{"formula": "YTlTeS", "sg": "C2/m", "xc": "PET-OMAD-S (machine-learned potential)", "average linear thermal expansion coefficient at room temperature [ppm/°C]": 15.97, "Grüneisen γ(300 K)": 1.339, "CP(T = 300 K) [J/(mol K)]": 98.20, "standard entropy at 298.15 K [J/(mol K)]": 178.76}
{"formula": "BeRuTi2", "sg": "P4/mmm", "xc": "PET-OMAD-S (machine-learned potential)", "average linear thermal expansion coefficient at room temperature [ppm/°C]": 8.749, "Grüneisen γ(300 K)": 1.576, "CP(T = 300 K) [J/(mol K)]": 88.44, "standard entropy at 298.15 K [J/(mol K)]": 98.64}
{"formula": "half-Heusler MgCuSb", "xc": "PET-OMAD-S (machine-learned potential)", "average linear thermal expansion coefficient at room temperature [ppm/°C]": 17.54, "Grüneisen γ(300 K)": 1.782, "CP(T = 300 K) [J/(mol K)]": 72.96, "standard entropy at 298.15 K [J/(mol K)]": 103.44}
{"formula": "LaBiV2O8", "sg": "I-4m2", "xc": "PBEsol", "average linear thermal expansion coefficient at room temperature [ppm/°C]": 5.967, "α⊥c(300 K) [ppm/°C]": 3.589, "linear thermal expansion coefficient parallel to the c axis at room temperature [ppm/°C]": 10.72, "Grüneisen γ(300 K)": 0.934, "CP(T = 300 K) [J/(mol K)]": 231.5, "standard entropy at 298.15 K [J/(mol K)]": 274.1}
{"formula": "fluorite-type PtIn2", "xc": "r2SCAN", "average linear thermal expansion coefficient at room temperature [ppm/°C]": 11.26, "Grüneisen γ(300 K)": 1.984, "CP(T = 300 K) [J/(mol K)]": 75.24, "standard entropy at 298.15 K [J/(mol K)]": 128.76}
{"formula": "Si2Se3S", "sg": "C2", "xc": "PET-OMAD-S (machine-learned potential)", "average linear thermal expansion coefficient at room temperature [ppm/°C]": 20.78, "Grüneisen γ(300 K)": 0.803, "CP(T = 300 K) [J/(mol K)]": 132.96, "standard entropy at 298.15 K [J/(mol K)]": 187.08}
{"formula": "Cu2InGaS4", "sg": "I-4", "xc": "r2SCAN", "average linear thermal expansion coefficient at room temperature [ppm/°C]": 8.471, "Grüneisen γ(300 K)": 1.087, "CP(T = 300 K) [J/(mol K)]": 182.72, "standard entropy at 298.15 K [J/(mol K)]": 251.60}
{"formula": "ZrSi", "sg": "Fm-3m", "xc": "PBEsol", "average linear thermal expansion coefficient at room temperature [ppm/°C]": 6.865, "Grüneisen γ(300 K)": 1.297, "CP(T = 300 K) [J/(mol K)]": 44.62, "standard entropy at 298.15 K [J/(mol K)]": 50.14, "experiment": "ZrSi (phase not stated): linear thermal expansion coefficient 8.3 10⁻⁶/K"}
{"formula": "wakefieldite (YVO4)", "xc": "PBEsol", "average linear thermal expansion coefficient at room temperature [ppm/°C]": 3.815, "Grüneisen γ(300 K)": 0.664, "CP(T = 300 K) [J/(mol K)]": 111.78, "standard entropy at 298.15 K [J/(mol K)]": 115.50, "experiment": "linear thermal expansion coefficient 7.3 10⁻⁶/K, heat capacity 115 J/(mol K) (zircon, 298 K)"}
{"formula": "AuIn2", "sg": "Fm-3m", "xc": "r2SCAN", "average linear thermal expansion coefficient at room temperature [ppm/°C]": 19.48, "Grüneisen γ(300 K)": 2.254, "CP(T = 300 K) [J/(mol K)]": 77.07, "standard entropy at 298.15 K [J/(mol K)]": 140.76}
{"formula": "TiSiO4", "sg": "Cmmm", "xc": "r2SCAN", "average linear thermal expansion coefficient at room temperature [ppm/°C]": 4.972, "Grüneisen γ(300 K)": 1.324, "CP(T = 300 K) [J/(mol K)]": 99.00, "standard entropy at 298.15 K [J/(mol K)]": 72.00}
{"formula": "LiF", "sg": "Fm-3m", "xc": "PET-OMAD-S (machine-learned potential)", "average linear thermal expansion coefficient at room temperature [ppm/°C]": 33.14, "Grüneisen γ(300 K)": 1.875, "CP(T = 300 K) [J/(mol K)]": 42.92, "standard entropy at 298.15 K [J/(mol K)]": 35.58, "experiment": "linear thermal expansion coefficient 34.17 10⁻⁶/K (cubic, X-ray lattice constants), Grüneisen parameter 1.63 (298 K), heat capacity 42 J/(mol K) (single crystal, at 273 or 293 K), standard entropy 35.9 J/(mol K) (cubic, 298 K)"}
{"formula": "B2 ScIr", "xc": "PET-OMAD-S (machine-learned potential)", "average linear thermal expansion coefficient at room temperature [ppm/°C]": 8.563, "Grüneisen γ(300 K)": 1.775, "CP(T = 300 K) [J/(mol K)]": 47.10, "standard entropy at 298.15 K [J/(mol K)]": 63.58}
{"formula": "Li2O", "sg": "Fm-3m", "xc": "PET-OMAD-S (machine-learned potential)", "average linear thermal expansion coefficient at room temperature [ppm/°C]": 20.76, "Grüneisen γ(300 K)": 1.363, "CP(T = 300 K) [J/(mol K)]": 53.79, "standard entropy at 298.15 K [J/(mol K)]": 36.60, "experiment": "linear thermal expansion coefficient 33.6 10⁻⁶/K (298 to 1273 K), heat capacity 54.1 J/(mol K) (298 K), standard entropy 37.6 J/(mol K) (cubic, 298.15 K)"}
{"formula": "atokite (Pd3Sn)", "xc": "PET-OMAD-S (machine-learned potential)", "average linear thermal expansion coefficient at room temperature [ppm/°C]": 12.91, "Grüneisen γ(300 K)": 2.478, "CP(T = 300 K) [J/(mol K)]": 99.00, "standard entropy at 298.15 K [J/(mol K)]": 152.36, "experiment": "linear thermal expansion coefficient 12.8 10⁻⁶/K (293 K)"}
{"formula": "tetragonal PtS", "xc": "PET-OMAD-S (machine-learned potential)", "average linear thermal expansion coefficient at room temperature [ppm/°C]": 7.712, "Grüneisen γ(300 K)": 1.444, "CP(T = 300 K) [J/(mol K)]": 44.06, "standard entropy at 298.15 K [J/(mol K)]": 59.68, "experiment": "heat capacity 10.37 cal/(mol K) (298 K), standard entropy 55.1 J/(mol K) (298 K)"}